Simulation summary

orthorhombic lead manganese tungstate in Pnma / r2SCAN+U / separation of the two highest valence bands in the VBM spin channel: 0.00 eV
SiO2 in P6322 / r2SCAN+D3(BJ) / mean atomic volume: 15.4 Å^3/atom [measured: SiO2 (P3221): volume 12.56 Å³/atom (diffraction)]
TiCoGe in P4/nmm / r²SCAN / E$_f$: -0.53 eV atom⁻¹
stannite-type copper cadmium tin selenide, F$_{Se}$, in the growth limit that most favours this defect / r2SCAN with HSE06 band edges (remark: further charges may be stable) / E$_f$(q = +1, E$_F$ = E$_{VBM}$): 0.73 eV / E$_f$(q = -1, E$_F$ = E$_{VBM}$): 2.12 eV
KCuPuCl$_6$ in P-1 / r2SCAN+U+rVV10 / N(E$_F$) including spin-orbit coupling: 0.56 per eV per atom
V7Rh6 in R-3m / SevenNet-0 (machine-learned potential) / mean atomic volume: 14.6 Å^3/atom
K$_8$Bi$_2$Se in Immm / r2SCAN+rVV10 shifted to the HSE06 gap / calculated absorption onset energy minus bandgap: 0.22 eV / photon energy hν at the 10 per micron onset of direct absorption: 1.97 eV / direct absorption coefficient at 589 nm: 13 per μm / theoretical maximum power conversion efficiency of a 0.5 μm thick solar cell from direct absorption: 20.1 %
Cu3Au-type TaIr$_3$, electrons as charge carriers / r2SCAN + spin-orbit coupling (remark: The undoped crystal's own electrons and holes change the coefficient by 10 μV/K or more up to 10²¹ per cm³ at 300 K, up to 10²¹ at 600 K and up to 10²¹ at 900 K, and the second set's often at heavier doping and lower temperature too. Those values hang on the overlap, and on giving electrons and holes the same relaxation time) / thermopower at 300 K for a doping level of 1e+18 cm⁻³: -1 uV/K / thermopower at 300 K for a doping level of 1e+19 cm⁻³: -1 uV/K / thermopower at 300 K for a doping level of 1e+20 cm⁻³: -1 uV/K / thermopower at 300 K for a doping level of 1e+21 cm⁻³: -1 uV/K
Mg3Ta2O8 in C2/c, at 600 K / r²SCAN / cubic anharmonic force as a percentage of the harmonic force at classical thermal displacements: 22 / Γ$_{4ph}$ as a percentage of Γ$_{total}$ for heat-carrying phonons: 11 / off-diagonal contribution to lattice thermal conductivity in percent: 28
Ba2EuNbO6 in C2/c / r²SCAN / F$_{vib}$(50 K): 48 meV per atom / F$_{vib}$(100 K): 45 meV per atom / F$_{vib}$(200 K): 30 meV per atom / F$_{vib}$(298 K): 6 meV per atom / F$_{vib}$(600 K): -107 meV per atom / F$_{vib}$(1000 K): -314 meV per atom
amorphous iron-cobalt-boron (72 at.% Fe, 15 at.% Co and 13 at.% B) / r²SCAN (remark: a learned potential made the glass) / isochoric specific heat capacity from harmonic phonons at 100 K: 0.234 J g⁻¹ K⁻¹ / isochoric specific heat capacity from harmonic phonons at 150 K: 0.329 J g⁻¹ K⁻¹ / isochoric specific heat capacity from harmonic phonons at 200 K: 0.382 J g⁻¹ K⁻¹ / isochoric specific heat capacity from harmonic phonons at 250 K: 0.415 J g⁻¹ K⁻¹ / isochoric specific heat capacity from harmonic phonons at 300 K: 0.435 J g⁻¹ K⁻¹ / isochoric specific heat capacity from harmonic phonons at 400 K: 0.459 J g⁻¹ K⁻¹
La$_2$MoN$_3$ in Immm / r²SCAN / NN Mo–N separation: 2.01 angstrom / NN La–N separation: 2.59 angstrom
TbPtSb in F-43m, Sb vacancy / r2SCAN with HSE06 band edges (remark: further charges may be stable; 4f levels left out) / (0/+1) defect level above the top of the valence band: 0.18 eV / (0/+1) defect level below the bottom of the conduction band: 0.63 eV
Ti$_5$Sb(010) slab in Cmmm, 6.5-Å-thick slab / r²SCAN / DOS within ~0.2 eV of E$_F$: 2.145 states/eV per atom
Ba$_2$Pd$_9$Sb$_3$ in C2/c, F$_{i}$ / r²SCAN / binding energy E$_b$ of one inserted F atom: 3.22 eV / partial atomic volume of a single added F atom: 10.9 Å³ / total magnetic moment of the cell with one extra F atom relative to the pristine cell: 0.00 μ_B
Sr$_3$LaSb$_3$ in Cc / r2SCAN+rVV10 / calculated smallest direct band-gap energy E$_g$,dir: 1.07 eV / calculated electronic band gap E$_g$ with SOC included: 0.81 eV
Cu3PS4 in Pmn2_1, #31, erbium substitutional on copper, Wyckoff 2a (0, 0.15, 0), at the chemical potential limit that most favors the defect / r2SCAN with HSE06 band edges / formation energy (E$_F$ = E$_g$/2): 3.46 eV
zinc-blende cadmium sulphide, Ta$_{i}$ / DD-RSH-CAM (remark: further charges may be stable) / E$_{ZPL}$ (electron capture, initial charge +4): 1.41 eV / relaxation energy for electron capture in charge state +4: 0.42 eV / mean phonon energy E$_{ph}$ for capture of an electron by the +4 charge state: 35 meV / lower bound on the HR factor for electron capture at charge +4: 12.1 / classical electron capture barrier for charge state +4: 0.58 eV / luminescence band maximum for radiative capture of an electron by the defect with charge +4: 0.99 eV
CuPt-ordered In$_2$AsP, H$_{i}$ / HSE / (0/+1) defect level above the top of the valence band: 0.83 eV / (0/+1) defect level below the bottom of the conduction band: 0.00 eV
beryllium telluride (BeTe) in Fm-3m / r²SCAN / theoretical density: 5.86 g/cm^3 / decomposition energy (negative if stable): 590 meV per atom / E$_{coh}$ per atom: 2.91 eV atom⁻¹ / DOS at the Fermi level: 0.29 per eV per atom [measured: BeTe (F-43m): cohesive energy 661 kJ/mol (heats of formation); BeTe (zincblende, F-43m): density 5.09 g/cm³ (calculated (X-ray) density)]
Ra$_2$Rh$_3$O$_8$ in P-1 / r²SCAN / calculated smallest direct band-gap energy E$_g$,dir: 0.42 eV / calculated electronic band gap E$_g$ with SOC included: 0.30 eV
Ca$_3$Ti$_2$O$_7$ in Imm2 / r²SCAN (remark: signs depend on the cell's orientation) / electro-optical coefficient r33: -23.9 pm/V / electro-optical coefficient r51: -17.5 pm/V / electro-optical coefficient r23: -14.9 pm/V / electro-optical coefficient r13: -10.9 pm/V / electro-optical coefficient r42: -4.83 pm/V
Ba$_2$PdAu$_4$Ge$_3$ in P-4m2 / r²SCAN / perceptual lightness L*: 78 / colour parameter a*: -4 / CIELAB yellow-blue coordinate b*: 0.00 / C*$_{ab}$: 4
non-crystalline Si-Ta-Al-O (cation ratio Si:Ta:Al = 51:32:17) / r²SCAN (remark: a learned potential made the glass) / formation energy per atom (ΔE$_f$): -2.938 eV atom⁻¹
RuRh$_7$Pt$_4$ in P-3m1 / r²SCAN / Ru 4d orbital occupancy per atom: 7.1 / Ru 4d-band center vs. E$_F$ (occupied states): -3.23 eV / Rh 4d orbital occupancy per atom: 8.1 / Rh 4d-band center vs. E$_F$ (occupied states): -3.01 eV / Pt 5d orbital occupancy per atom: 8.9 / Pt 5d-band center vs. E$_F$ (occupied states): -3.84 eV
SiBiP in Cc / HSE / calculated electronic band gap E$_g$ with SOC included: 0.00 eV
Hg2GeSiAs4 in I-4, -1% uniaxial strain along [001] / r²SCAN / lowest zone-center optical phonon frequency (negative if imaginary): 25.36 cm-1
Y$_5$Si$_2$Te$_2$ in Cmce / r2SCAN+rVV10 / net magnetic moment μ: 0.20 Bohr magnetons per atom
CoIr in Pmmn / r²SCAN / saturation magnetization: 1.02 T / spin polarization of the density of states at the Fermi level: -24 %
SrRhO$_3$ in Cmcm / r²SCAN / net magnetic moment μ: 0.20 Bohr magnetons per atom
Sr$_2$P$_2$S$_6$ in P2$_1$/c, T = 300 K / r²SCAN / median phonon MFP for thermal transport: 38 nm / median heat-carrier speed: 2.4 km s⁻¹ / κ-weighted median phonon relaxation time: 12 ps
TiNi$_4$Pt in P6/mmm / r²SCAN / interband imaginary permittivity ε″ at 3 eV: 21 / interband imaginary permittivity ε″ at 5 eV: 11